formula, source, volume of the unit cell [Å³]
"UB12 (ZrB12 type, Fm-3m, 52 atoms per cell, X-ray diffraction)", lab-measured, 416.5
"C10H16CoO10 (P-1, 37 atoms per cell, 293 K, diffraction)", lab-measured, 332.6
"Ba3YB3O9 (P63cm, Z = 6, diffraction)", lab-measured, 1352
"LuIr (Pm-3m, Z = 1, diffraction)", lab-measured, 36.93
"HfB (NaCl type (B1), Fm-3m, 8 atoms per cell, phase has wide homogeneity range, X-ray diffraction)", lab-measured, 98.61
"KGa2NiP3H4O14 (C2/c, Z = 4, 150 K, diffraction)", lab-measured, 1128
"BaTiO3 (cubic perovskite, Pm-3m, Z = 1)", lab-measured, 63.81
"Cr2GaC (P63/mmc, 8 atoms per cell, 295 K, powder XRD)", lab-measured, 90.84